Calculated properties

| compound | symmetry | theory | volume per atom [A^3/atom] | observed |
|---|---|---|---|---|
| tungsten boride WB₂ | R-3m | r2SCAN+SOC | 9.1 | WB2 (P6/mmm): volume = 8.03 Å³/atom (diffraction) |